Computed values

1. SrMnCoP2 (I-4m2): r²SCAN volume 18 Å³ per atom
2. L12 TiIr3 (Pm-3m), +2% biaxial strain in the (111) plane: MACE-MPA-0 (machine-learned potential) energy relative to the unstrained cell 22.09 meV/atom, mean in-plane stress, positive in tension 11.52 GPa
3. Ag4AlGa3S8 (C2): N12-SX computed smallest direct gap 2.512 eV
4. Y8AuGe3Te4 (R-3m): r2SCAN+rVV10 formation energy -1.4 eV per atom
5. Mg2Ni (I4/mmm): r²SCAN mean Bader charge (Mg) 1.39 e, mean Bader charge (Ni) -2.79 e
6. C15H15Cl5Cu5N3S3 (Cm): r2SCAN+rVV10 elastic constant (C46) -8.1 GPa
7. AgBiOS (P4/nmm), holes: r2SCAN with spin–orbit coupling (remark: The undoped crystal's own electrons and holes change the coefficient by 10 μV/K or more up to 10¹⁸ per cm³ at 600 K and up to 10¹⁹ at 900 K, and the second set's often at heavier doping and lower temperature too. Those values, of which some even have their sign reversed, hang on the gap, and on giving electrons and holes the same relaxation time. r2SCAN usually makes a gap too narrow. HSE06 gives these bands a gap of 1.12 eV) Seebeck coefficient at 900 K (doping 1e+19 per cm³) 479 μV/K, Seebeck coefficient at 900 K (doping 1e+20 per cm³) 350 μV/K, Seebeck coefficient at 900 K (doping 1e+21 per cm³) 168 μV/K
8. Co(H2SeO3)2Cl2·2H2O (P21/c): r2SCAN+U+rVV10 electron density of states mass 8.2 m_e, effective density of conduction states at 300 K 5.9e+20 per cm³, distance to the next conduction band of its spin 0.00 eV, hole mass 22 m_e, hole density of states mass 17 m_e, effective density of valence states at 300 K 1.7e+21 per cm³
9. rocksalt YN (Fm-3m), under biaxial strain of +1.6% in the (110) plane, other dimensions fixed: HSE computed band gap 1.1 eV; vs measured: unstrained YN (Fm-3m): band gap = 1.5 eV
10. Rb3La2NdO6 (C2/m): r²SCAN volume 19 Å³ per atom
11. C14H26CoO6 (P-1): r2SCAN+rVV10 shear modulus 6.4 GPa, Young's modulus 16.5 GPa, Poisson ratio 0.29, density 1.52 g/cm³, hydrostatic bulk modulus 12.6 GPa, universal anisotropy index 3.3
12. CoTiO3 (R-3): rVV10 formation energy -2.3 eV per atom; vs measured: formation enthalpy = -1207.5 kJ/mol (trigonal, 298 K)
13. ZrCoSi (Pnma), Ge dopant on a Si site (Ge_Si), 25% Ge doping: HSEsol density of states within about 0.4 eV of the Fermi level 0.447 states/eV per atom
14. Ni2In3/InAlAs2(001) stack: r²SCAN interface energy 0.92 J/m²
15. 2H-SnS2 (P-3m1), Nb dopant on a Sn site (Nb_Sn): r2SCAN+rVV10 with HSE06 band edges zero phonon line (hole capture at charge 0) 1.23 eV, relaxation energy (hole capture at charge 0) 0.29 eV, mean phonon energy (hole capture at charge 0) 25 meV, lower bound on the Huang Rhys factor (hole capture at charge 0) 11.8, classical barrier to nonradiative capture (hole capture at charge 0) 0.76 eV, emission peak if radiative (hole capture at charge 0) 0.94 eV
16. Pd2Sn (Pnma): r²SCAN volume 17 Å³ per atom
17. WCu4Al3 (P4/mmm): PET-OMat-S (machine-learned potential) (remark: doubtful: it relaxed to a cell whose proportions differ from the given one's by over 8%) shear modulus (Hill average) 46.62 GPa, Young's modulus (Hill average) 125.7 GPa, elastic constant C11 216.2 GPa, elastic constant C12 100.8 GPa, elastic constant C13 129.9 GPa, elastic constant C33 134.2 GPa
18. LiCaSb (Pnma), (001) surface, ending in Li over Sb, from the bulk band edges: r²SCAN surface electron affinity 1.7 eV
19. Sc3IrGa2Al3 (P-62m), (10-10) facet, 23.0 Å thick: r²SCAN mean distance to the nearest neighbour 2.648 Å, distance between the film's outermost nuclei 21.83 Å, shortest distance between two atoms 2.574 Å
20. SrCl2 (P-3m1): r2SCAN+D3(BJ) lowest optical phonon at the zone centre (negative if imaginary) 164.9 cm⁻¹
21. HgV2O2F8 (P-1): r2SCAN+rVV10 energy above hull 0.0 meV/atom, cohesive energy 4.43 eV/atom, density 4.95 g/cm³, formation energy with spin-orbit coupling -2.624 eV/atom
22. Yb2PdPtSb2 (P-4m2), 1 + 1 superlattice: LAK volume 25 Å³ per atom
23. RbLiFe2I8 (P-3): r2SCAN+U+rVV10 distance to the next valence band of its spin 0.00 eV
24. DyFeO3 orthoferrite: r2SCAN+U formation energy -2.9 eV per atom; vs measured: formation enthalpy = -1370 kJ/mol (298.15 K, solid-state electrochemical cells and DSC)